DFT results

formula	space group	system	method	remark	result	observed
Pt5Al	P-62m	on the lattice of Pt5In	r2SCAN	-	wavenumber of the lowest-lying optical phonon at the Brillouin zone centre (negative if imaginary) 47.00 1/cm	-
Fe₃Ni₇Pd₂	No. 12	-	r2SCAN	-	principal EFG component V_zz at the Pd site 2.33 ×10²¹ V/m²; asymmetry parameter of the electric field gradient at Pd 0.70; absolute value of eQV_zz/h at the palladium nucleus 37.2 MHz; highest ν_NQR(Pd) 10.4 MHz	-
Ba₂UNpS₆	No. 14	-	r²SCAN+rVV10	-	electron DOS effective mass 1.3 mₑ; effective conduction band density of states (300 K) 3.8e+19 per cm³; energy difference from the first conduction band to the next with the same spin 0.00 eV; energy offset to the CBM of the other spin channel 0.73 eV; m_h* 4.0 mₑ; hole DOS effective mass 2.1 mₑ	-
MoS₃	No. 74	+2% isotropic strain within the (001) plane	CHGNet 0.3.0 (machine-learned potential)	-	wavenumber of the lowest-lying optical phonon at the Brillouin zone centre (negative if imaginary) -178.5 1/cm	-
AgBiP₂Se₆	No. 148	Hᵢ center, at the defect's most favorable μ limit	r²SCAN+rVV10 with HSE06 band edges	-	energy of formation for net charge +1 with the electron chemical potential at the VBM 0.44 eV; energy of formation for net charge -1 with the electron chemical potential at the VBM 2.22 eV	-
WMo₂S₅Te	No. 8	2D sheet, layer count 1	r²SCAN+D3(BJ)	-	theoretical lowest direct bandgap 1.695 eV	-
ZrSi	No. 225	-	r2SCAN	-	mass density 5.03 g cm⁻³; cohesive energy 5.93 eV per atom; electronic density of states at the Fermi level N(E_F) 0.197 per eV per atom	ZrSi (phase not stated): density = 5.5 g/cm³
cuprite Cu₂O	-	-	r²SCAN + spin-orbit coupling	The undoped crystal's own electrons and holes change the coefficient by 10 μV/K or more up to 10¹⁸ per cm³ at 600 K and up to 10¹⁹ at 900 K, and the second set's often at heavier doping and lower temperature too. Those values, of which some even have their sign reversed, hang on the gap, and on giving electrons and holes the same relaxation time. r2SCAN usually makes a gap too narrow. HSE06 gives these bands a gap of 1.92 eV	intrinsic σ/τ at 600 K 0.0044 ×10¹⁸ per Ω m s; intrinsic σ/τ at 900 K 0.095 ×10¹⁸ per Ω m s	-
Ag₂Al₂Te₃Se	No. 5	V_Te center, Wyck. 2a, frac. coords. 0 0.71 0	DD-RSH-CAM	-	ε(2+/0) − E_v 0.77 eV; E_c − ε(2+/0) 1.70 eV; ε(0/-) − E_v 1.48 eV; E_c − ε(0/-) 1.00 eV; ε(-/2-) − E_v 1.89 eV; E_c − ε(-/2-) 0.58 eV	-
CrTaO₄	No. 109	-	r²SCAN+rVV10	-	incompressibility 240 GPa	CrTaO4 (alloy, P42/mnm): bulk modulus = 181 GPa
ZnMn₂Se₄	No. 227	-	r2SCAN	-	incompressibility 68 GPa	-
MgPdAuGa	No. 216	-	r2SCAN	-	interband ε_2 averaged over 800–2500 nm 16	-
NbRu₃P₂	No. 26	-	r2SCAN	-	imaginary part of the dielectric constant due to interband transitions at 0.5 eV 32; imaginary part of the dielectric constant due to interband transitions at 0.75 eV 27; imaginary part of the dielectric constant due to interband transitions at 1 eV 27; imaginary part of the dielectric constant due to interband transitions at 1.25 eV 32; imaginary part of the dielectric constant due to interband transitions at 1.5 eV 39; imaginary part of the dielectric constant due to interband transitions at 2 eV 32	-
Cs₂Y₂PaS₆	No. 12	-	r²SCAN+rVV10	-	m_e* 1.20 mₑ	-
SrIn₂I₈	No. 5	-	r²SCAN+rVV10	-	V/N 44.7 Å3/atom	-
HgSc(CO₃)₂	No. 2	-	r2SCAN	-	effective mass m_n* for electrons 4° away from the a axis 3.8 mₑ; electron effective mass at 10° from [011] 12 mₑ; electron effective mass at 13° from [011̄] 15 mₑ	-
In₄SeS₃	No. 8	-	PET-MAD-S 1.6+D3(BJ) (machine-learned potential)	-	V/N 27.2 Å3/atom	-
SrZn₂P₂	No. 164	-	DD-RSH-CAM with spin-orbit coupling	-	theoretical E_gap 1.58 eV	band gap = 1.7 eV (powder, diffuse reflectance)
ScRuP	No. 189	-	r²SCAN + spin-orbit coupling	The undoped crystal's own electrons and holes change the coefficient by 10 μV/K or more up to 10²¹ per cm³ at 300 K, up to 10²¹ at 600 K and up to 10²¹ at 900 K, and the second set's often at heavier doping and lower temperature too. Those values, of which some even have their sign reversed, hang on the overlap, and on giving electrons and holes the same relaxation time. r2SCAN can close a real gap. HSE06 gives these bands no gap	n_i at 300 K 6.8e+21 per cm³; n_i at 600 K 6.8e+21 per cm³; n_i at 900 K 6.8e+21 per cm³	-
InGaAl₂Sb₄	No. 38	-	PET-OMat-S (machine-learned potential)	-	incompressibility 44 GPa	-
interface between NiGe and CdZnTe₂(001)	-	-	r²SCAN with HSE06 band edges	this method failed a lab check: a barrier's change between two contacts on one III–V crystal; this method failed a lab check: a barrier's change between two nitrides or other such compounds on Si or Ge	electron Schottky barrier 0.72 eV; hole Schottky barrier 0.75 eV	-
In₂V₂O₇	No. 8	-	r²SCAN+U	-	incompressibility 133 GPa	-
TiCrAs	No. 189	-	r2SCAN	-	D(E_F) 0.68 per eV per atom	-
NbZnGa₂	No. 123	-	r2SCAN	-	⟨V_Bader⟩(Nb) 15.6 Å^3; ⟨V_Bader⟩(Zn) 14.1 Å^3; ⟨V_Bader⟩(Ga) 15.8 Å^3	-
RaGeTeO₆	No. 188	-	r2SCAN	-	principal EFG component V_zz at the Ra site -41.3 ×10²¹ V/m²; asymmetry parameter of the electric field gradient at Ra 0.00; principal EFG component V_zz at the Ge site 0.71 ×10²¹ V/m²; asymmetry parameter of the electric field gradient at Ge 0.00; absolute value of eQV_zz/h at the germanium nucleus 3.35 MHz; highest ν_NQR(Ge) 0.559 MHz	-
Hf₂Rh₃In	No. 164	-	r2SCAN	-	absorption cross section per unit volume of a small sphere in water from 400 to 700 nm 12 μm²/μm³; absorption cross section per unit volume of a small sphere in water from 700 to 1350 nm 8.8 μm²/μm³	-
Ti2PdAu	P4/mmm	-	r2SCAN	-	imaginary part of the dielectric constant due to interband transitions at 0.5 eV 64; imaginary part of the dielectric constant due to interband transitions at 0.75 eV 34; imaginary part of the dielectric constant due to interband transitions at 1 eV 32; imaginary part of the dielectric constant due to interband transitions at 1.25 eV 26; imaginary part of the dielectric constant due to interband transitions at 1.5 eV 20; imaginary part of the dielectric constant due to interband transitions at 2 eV 14	-
rhombohedral BaTiO₃	-	-	r2SCAN	-	valence band edge slope dE_v/dT at 300 K with fixed lattice parameters 0.26 meV/K; ZPR_v at fixed lattice constants 236 meV; phonon-induced shift of the valence band top at T = 300 K in a fixed cell 276 meV	-
Fr₅AuO₂Te	No. 123	-	r²SCAN+rVV10 shifted to the HSE06 gap	-	ordinary refractive index at 589 nm 2.03; refractive index along the c axis at 589 nm 2.16	-
Mg₃WO₆	No. 14	-	r2SCAN	-	ΔE_f -2.72 eV per atom	-
SrFeOS	No. 11	-	r2SCAN	-	modulus of rigidity 31.6 GPa; elastic modulus 83.1 GPa; Poisson's coefficient ν 0.32; mass density 4.44 g cm⁻³; inverse volume compressibility 71.5 GPa; A^U 3.4	-
V7Sb3O24	P1	-	r²SCAN+U shifted to the HSE06 gap	-	n_∞ 1.97; high-frequency dielectric constant ε_∞ 3.86; RI at 589 nm 2.07; long-wavelength birefringence 0.015; birefringence at 589 nm 0.024; absorption threshold for vertical transitions at α = 1 μm⁻¹ 2.37 eV	-